Calculated properties

Calculations on Mg4AgIn5 (#123) with r2SCAN yield a formation energy from the elements of -0.11 eV/atom.
Calculations on Sc4Ru2Sn5 (#10) with r2SCAN yield a formation energy from the elements of -0.53 eV/atom.
Calculations on Ca2CdAsSb (#36) with rSCAN (remark: doubtful: it includes the strain energy of another functional's geometry) yield a formation energy from the elements of -1.02 eV/atom.
Calculations on ScAg3GaBi3 (#194) with r2SCAN+rVV10 yield a formation energy from the elements of 0.01 eV/atom.
Calculations on MgLi2SiTe4 (I-42m) with PBEsol yield a formation energy from the elements of -0.57 eV/atom.
With r2SCAN+U, we obtain for BaVF4 (#63) a formation energy from the elements of -3.59 eV/atom.
In experiments on Zr2Ga (I4/mcm), the formation enthalpy is -160 kJ/mol, or -0.553 eV per atom (by direct synthesis calorimetry). With PBEsol, we obtain for Zr2Ga (#140) a formation energy from the elements of -0.51 eV/atom.
With r2SCANh, we obtain for Zn11SnW12O48 (C2) a formation energy from the elements of -2.10 eV/atom.
With r2SCAN+rVV10, we obtain for TlPO4 (#141) a formation energy from the elements of -1.77 eV/atom.
Calculations on cubic Cr3B7O13I boracite with r2SCAN+U yield a formation energy from the elements of -2.43 eV/atom.
Calculations on Sc2HgB3 (#166) with r2SCAN yield a formation energy from the elements of -0.73 eV/atom.
Calculations on Zn2Nb2Te5 (P1) with r2SCAN+rVV10 yield a formation energy from the elements of -0.47 eV/atom.